Reported measurements

## CeNiIn (Fe2P type, P-62m, Z = 3)
Measured results
unit-cell volume: 194.7 Å³, or 21.64 Å³ per atom

## Sr2YCoCu2O7 (Ima2, 52 atoms per cell, diffraction)
Measured results
unit-cell volume: 672.3 Å³, or 12.93 Å³ per atom

## YPd2Sn (Fm-3m, Z = 4, polycrystal, powder X-ray diffraction)
Measured results
unit-cell volume: 302.9 Å³, or 18.93 Å³ per atom

## C2S7Cl6 (P-1, 30 atoms per cell, diffraction)
Measured results
unit-cell volume: 754.6 Å³, or 25.15 Å³ per atom

## NdTe3 (Cmcm, Z = 4, diffraction)
Measured results
unit-cell volume: 488.2 Å³, or 30.51 Å³ per atom

## La2RhIn8 (P4/mmm, Z = 1, powder X-ray diffraction of In-flux-grown crystals)
Measured results
unit-cell volume: 270.7 Å³, or 24.61 Å³ per atom

## AlNb3 (A15, Pm-3n, 8 atoms per cell, ceramic, sintered)
Measured results
unit-cell volume: 139.5 Å³, or 17.43 Å³ per atom

## Fe3Pb4ClO8 (P4mm, Z = 1, diffraction)
Measured results
unit-cell volume: 235.3 Å³, or 14.70 Å³ per atom

## SrO2 (C11, CaC2 type, I4/mmm, Z = 2)
Measured results
unit-cell volume: 82.08 Å³, or 13.68 Å³ per atom

## Mn2Sn (Ni2In type, P63/mmc, 6 atoms per cell)
Measured results
unit-cell volume: 91.1 Å³, or 15.18 Å³ per atom

## AmSb (NaCl type, Fm-3m, Z = 4)
Measured results
unit-cell volume: 242.9 Å³, or 30.36 Å³ per atom

## CaV2P2O9 (Pnma, Z = 4, diffraction)
Measured results
unit-cell volume: 667.1 Å³, or 11.91 Å³ per atom

## NiCl2 (CdCl2 type, R-3m, hexagonal axes, Z = 3, 298 K)
Measured results
unit-cell volume: 181.5 Å³, or 20.17 Å³ per atom

## AmOI (PbFCl type, P4/nmm, 6 atoms per cell)
Measured results
unit-cell volume: 148.1 Å³, or 24.68 Å³ per atom

## NdCd (Pm-3m, Z = 1, powder X-ray diffraction)
Measured results
unit-cell volume: 55.73 Å³, or 27.87 Å³ per atom

## NiF2 (P42/mnm, Z = 2, diffraction)
Measured results
unit-cell volume: 66.67 Å³, or 11.11 Å³ per atom

## NbAgO3 (Pbcm, 40 atoms per cell, 292 K, diffraction)
Measured results
unit-cell volume: 485.9 Å³, or 12.15 Å³ per atom

## Be2Ti (C15 (Cu2Mg type), Fd-3m, Z = 8)
Measured results
unit-cell volume: 266.5 Å³, or 11.10 Å³ per atom

## C3H7O2N11 (Cc, Z = 4, 296 K, diffraction)
Measured results
unit-cell volume: 881.1 Å³, or 9.58 Å³ per atom

## TbCo2In (Pmma, Z = 2, single crystal, 295 K, single-crystal X-ray diffraction)
Measured results
unit-cell volume: 144.6 Å³, or 18.08 Å³ per atom

## Zr4Ni2H9 (P-1, 30 atoms per cell, 298 K, diffraction)
Measured results
unit-cell volume: 263.6 Å³, or 8.79 Å³ per atom

## BaTiO3 (cubic perovskite, Pm-3m, 5 atoms per cell, above 120 C)
Measured results
unit-cell volume: 64.24 Å³, or 12.85 Å³ per atom

## NbZn2 (hexagonal, P63/mmc, 24 atoms per cell)
Measured results
unit-cell volume: 362.5 Å³, or 15.11 Å³ per atom

## Rb2AgAs3Se6 (P21/c, Z = 4, diffraction)
Measured results
unit-cell volume: 1406 Å³, or 29.29 Å³ per atom

## Na3PaF8 (tetragonal, I4/mmm, Z = 2)
Measured results
unit-cell volume: 327.9 Å³, or 13.66 Å³ per atom

## La3Ni2O7 (Cmcm, 48 atoms per cell, 295 K, powder X-ray Rietveld refinement)
Measured results
unit-cell volume: 603.8 Å³, or 12.58 Å³ per atom

## LiLa3SnS7 (hexagonal, P63, Z = 2, single crystal)
Measured results
unit-cell volume: 549.8 Å³, or 22.91 Å³ per atom

## Sr6Mg23 (Fm-3m, 116 atoms per cell, diffraction)
Measured results
unit-cell volume: 3317 Å³, or 28.60 Å³ per atom

## UOS (PbFCl type, P4/nmm, Z = 2)
Measured results
unit-cell volume: 98.5 Å³, or 16.42 Å³ per atom

## K2PtCl4 (K2PtCl4 type, P4/mmm, 7 atoms per cell, 120 K)
Measured results
unit-cell volume: 200.9 Å³, or 28.70 Å³ per atom

## RbGdW2O8 (C2/c, Z = 4, 293 K, diffraction)
Measured results
unit-cell volume: 649.6 Å³, or 13.53 Å³ per atom

## Tl5Te3 (I4/mcm, 32 atoms per cell, diffraction)
Measured results
unit-cell volume: 1006 Å³, or 31.44 Å³ per atom